First-principles data

At the GGA-PBEsol level, B1 magnesium sulphide (MgS) shows an orientation-averaged linear thermal expansion coefficient α$_{L}$(300 K) of 14.92 10⁻⁶/K, an average Grüneisen parameter at room temperature of 1.631, a heat capacity C$_{p}$ at room temperature of 46.00 J/(mol K) and a S(298.15 K) of 50.62 J/(mol K). In the lab, MgS (Fm-3m) shows a linear thermal expansion coefficient of 14.6 10⁻⁶/K (cubic), a heat capacity of 45.6 J/(mol K) (298.15 K, evaluated compilation) and a standard entropy of 50.3 J/(mol K) (cubic, 298 K).

According to self-consistent phonons (a learned potential corrected by r2SCAN+rVV10, on DFT's structure as the potential relaxed it when warm), rock-salt lithium iodide (LiI) (temperature: 300) has a vibrational entropy at room temperature from SCPH with an r2SCAN-corrected machine-learning potential of 82.4 J/(mol K) and a temperature above which the structure is dynamically stable by SCPH with a machine-learning potential corrected to r2SCAN of 0.0 K. Experimentally, it has a standard entropy of 85.7 J/(mol K) (298 K).

According to r2SCAN, harmonic, at constant volume, KLiO (P63/mmc) has a harmonic heat capacity at 298 K by r2SCAN of 62.7 J/(mol K).

According to PET-OMat, quasi-harmonic to first order, at constant pressure (on a structure that the potential relaxed and DFT didn't), PaHfTc2 (Fm-3m) has a heat capacity at constant pressure at 300 K by a learned potential of 97.6 J/(mol K).

According to PBEsol, harmonic, RbAc$_{2}$CuTeSe$_{3}$ (#63) has a S$_{vib}$ (298 K, PBEsol) of 369.6 J/(mol K), a lowest phonon frequency at cell-doubling q-points (PBEsol, negative if imaginary) of 11 cm⁻¹, a highest Γ-point phonon frequency without LO-TO splitting (PBEsol) of 179 cm⁻¹, a centroid of the PBEsol phonon density of states of 100 cm⁻¹, a phonon zero-point energy (ZPE) with the PBEsol functional of 18.6 meV/atom and an edge ratio ν$_{high}$/ν$_{low}$ of the lowest-frequency vibrational band gap calculated with PBEsol (1 if no gap opens) of 1.2.

According to GGA-PBEsol, Zr$_{2}$TiC$_{3}$ (#139) has a lowest zone-center optical phonon frequency (negative if imaginary) of 185.0 cm⁻¹, an orientation-averaged linear thermal expansion coefficient α$_{L}$(300 K) of 6.043 10⁻⁶/K, an average Grüneisen parameter at room temperature of 1.664, a heat capacity C$_{p}$ at room temperature of 112.80 J/(mol K) and a S(298.15 K) of 96.90 J/(mol K).

At the PET-MAD, harmonic (on a structure that the potential relaxed and DFT didn't) level, Li$_{2}$PdCuH$_{6}$ (#225) shows an ω$_{upper}$/ω$_{lower}$ of the lowest phonon gap (MLIP, 1 if none) of 1.08, a ZPE (MLIP) of 116.4 meV/atom, a vibrational contribution to the entropy at T = 298 K (ML potential) of 160 J/(mol K) and a harmonic heat capacity at 298 K by a learned potential of 146 J/(mol K).

At the PET-OMAD-S (machine-learned potential) level, AlIn$_{2}$P$_{2}$As (#119) shows a lowest zone-center optical phonon frequency (negative if imaginary) of 53.27 cm⁻¹, an orientation-averaged linear thermal expansion coefficient α$_{L}$(300 K) of 4.041 10⁻⁶/K, an average Grüneisen parameter at room temperature of 0.526, a heat capacity C$_{p}$ at room temperature of 135.24 J/(mol K) and a S(298.15 K) of 186.96 J/(mol K).

According to a learned potential, harmonic, on a structure that the potential relaxed and DFT didn't, Ta6Sn2B (P-62m) (element: Sn) has an ω$_{upper}$/ω$_{lower}$ of the lowest phonon gap (MLIP, 1 if none) of 2.06, a ZPE (MLIP) of 33.8 meV/atom, a vibrational contribution to the entropy at T = 298 K (ML potential) of 300.6 J/(mol K), an average vibrational frequency of Sn from a machine-learning potential of 159 cm⁻¹ and a single-axis rms vibrational amplitude of tin at 298 K with a machine learning interatomic potential of 0.064 Å.

At the PBEsol, harmonic level, BaOs$_{4}$Sb$_{12}$ skutterudite (element: Ba) shows an edge ratio ν$_{high}$/ν$_{low}$ of the lowest-frequency vibrational band gap calculated with PBEsol (1 if no gap opens) of 1, a phonon zero-point energy (ZPE) with the PBEsol functional of 24.4 meV/atom, a S$_{vib}$ (298 K, PBEsol) of 656 J/(mol K), a constant-volume heat capacity at 298 K (PBEsol, harmonic approximation) of 408 J/(mol K), an average Ba vibrational frequency (PBEsol) of 81 cm⁻¹ and a single-axis r.m.s. vibration amplitude of barium at 298 K calculated with the PBEsol functional of 0.103 Å.

At the GGA-PBEsol level, zinc-blende ZnTe shows an orientation-averaged linear thermal expansion coefficient α$_{L}$(300 K) of 8.182 10⁻⁶/K, an average Grüneisen parameter at room temperature of 0.872, a heat capacity C$_{p}$ at room temperature of 48.38 J/(mol K) and a S(298.15 K) of 81.80 J/(mol K). Experiment gives ZnTe (F-43m) a linear thermal expansion coefficient of 8.3 10⁻⁶/K, a Grüneisen parameter of 0.07 (zincblende, low-temperature limit, from thermal expansion), a heat capacity of 51 J/(mol K) (sphalerite, 298 K) and a standard entropy of 82.12 J/(mol K) (298 K, from fit to measured heat capacities, calorimetry).

At the PET-OMAD-S (machine-learned potential) level, KLiTe (P4/nmm) shows a S(298.15 K) of 115.83 J/(mol K).

According to self-consistent phonons (a learned potential corrected by r2SCAN+rVV10, on DFT's structure as the potential relaxed it when warm), hexagonal Rb3Sb (P63/mmc) has a temperature above which the structure is dynamically stable by SCPH with a machine-learning potential corrected to r2SCAN of 0.0 K, a static-limit frequency of the lowest-lying mode that doubles the unit cell, from SCPH at room temperature with a machine-learned potential corrected to the r2SCAN level of 13 cm⁻¹, a static frequency of the lowest-lying zone-centre optic mode at room temperature by SCPH with an interatomic potential corrected to the r2SCAN level of 29 cm⁻¹, a lowest static phonon frequency in the supercell at room temperature (SCPH, r2SCAN-corrected potential) of 8 cm⁻¹, a vibrational entropy at room temperature from SCPH with an r2SCAN-corrected machine-learning potential of 232.0 J/(mol K) and a vibrational free energy at room temperature from SCPH with an r2SCAN-corrected potential of -103.7 meV/atom.

According to GGA-PBEsol, AlH3 (R-3c) (at 4.5 GPa) has a lowest zone-center optical phonon frequency (negative if imaginary) of 284.5 cm⁻¹, an orientation-averaged linear thermal expansion coefficient α$_{L}$(300 K) of 5.558 10⁻⁶/K, a linear thermal expansivity normal to the c-axis at room temperature of 6.208 10⁻⁶/K, an α$_{c}$ at room temperature of 4.256 10⁻⁶/K, an average Grüneisen parameter at room temperature of 0.449 and a heat capacity C$_{p}$ at room temperature of 38.040 J/(mol K). In the lab, AlH3 (R-3c) at ambient pressure shows a heat capacity of 40.2 J/(mol K) (single crystal, 298 K).

According to GGA-PBEsol, ordered In$_{0.25}$Al$_{0.75}$Sb (#215) has a lowest zone-center optical phonon frequency (negative if imaginary) of 46.36 cm⁻¹, an orientation-averaged linear thermal expansion coefficient α$_{L}$(300 K) of 4.281 10⁻⁶/K, an average Grüneisen parameter at room temperature of 0.520, a heat capacity C$_{p}$ at room temperature of 46.42 J/(mol K) and a S(298.15 K) of 72.04 J/(mol K).

According to PET-OMAD-S (machine-learned potential), D022 vanadium trialuminide (VAl3) (#139) has a S(298.15 K) of 85.16 J/(mol K).

According to r2SCAN, harmonic, LiPt2Cu (R-3m) has an ω$_{upper}$/ω$_{lower}$ of the lowest phonon gap (r2SCAN, 1 if none) of 1.1, a zero-point energy (r2SCAN) of 34.7 meV/atom and a harmonic vibrational entropy at 298 K from r2SCAN of 132.0 J/(mol K).

At the PET-MAD, harmonic (on a structure that the potential relaxed and DFT didn't) level, Rb$_{2}$BaO$_{2}$ (#164) (element: Ba) shows an ω$_{upper}$/ω$_{lower}$ of the lowest phonon gap (MLIP, 1 if none) of 1.24, a ZPE (MLIP) of 27.2 meV/atom, a vibrational contribution to the entropy at T = 298 K (ML potential) of 196.5 J/(mol K), a harmonic heat capacity at 298 K by a learned potential of 118.0 J/(mol K), an average vibrational frequency of Ba from a machine-learning potential of 84 cm⁻¹ and a single-axis rms vibrational amplitude of barium at 298 K with a machine learning interatomic potential of 0.126 Å.

At the PET-OMAD-S (machine-learned potential) level, CaF2-type platinum dialuminide (PtAl2) shows a lowest zone-center optical phonon frequency (negative if imaginary) of 239.5 cm⁻¹, an orientation-averaged linear thermal expansion coefficient α$_{L}$(300 K) of 7.957 10⁻⁶/K, an average Grüneisen parameter at room temperature of 1.443, a heat capacity C$_{p}$ at room temperature of 68.64 J/(mol K) and a S(298.15 K) of 86.52 J/(mol K).

At the a learned potential, harmonic, on a structure that the potential relaxed and DFT didn't level, Ta$_{3}$Ir$_{3}$Sb$_{4}$ (#220) (element: Sb) shows an ω$_{upper}$/ω$_{lower}$ of the lowest phonon gap (MLIP, 1 if none) of 1, a ZPE (MLIP) of 25.0 meV/atom, a vibrational contribution to the entropy at T = 298 K (ML potential) of 390 J/(mol K), an average vibrational frequency of Sb from a machine-learning potential of 158 cm⁻¹ and a single-axis rms vibrational amplitude of antimony at 298 K with a machine learning interatomic potential of 0.076 Å.

At the GGA-PBEsol level, fcc elemental silver (Ag) shows an orientation-averaged linear thermal expansion coefficient α$_{L}$(300 K) of 16.68 10⁻⁶/K, an average Grüneisen parameter at room temperature of 2.446, a heat capacity C$_{p}$ at room temperature of 25.31 J/(mol K) and a S(298.15 K) of 41.20 J/(mol K). Measurements on it find a linear thermal expansion coefficient of 19.1 10⁻⁶/K (fcc, 273 to 373 K), a Grüneisen parameter of 2.4 (fcc, 298 K, from expansion, compressibility and heat capacity), a heat capacity of 25.5 J/(mol K) (293 K) and a standard entropy of 10.2 cal/(mol K) (298 K, heat capacity integration).

At the GGA-PBEsol level, hexagonal titanium diboride (TiB2) shows a S(298.15 K) of 27.159 J/(mol K). Experimentally, it has a standard entropy of 28.49 J/(mol K) (AlB2 type, 298 K).

At the GGA-PBEsol level, pretulite (scandium orthophosphate) (ScPO4) shows a S(298.15 K) of 83.76 J/(mol K).

According to PET-OMAD, quasi-harmonic to first order, at constant pressure (on a structure that the potential relaxed and DFT didn't), Ca$_{3}$Ag$_{3}$Sb$_{2}$P (#189) has a heat capacity at constant pressure at 300 K by a learned potential of 226.8 J/(mol K).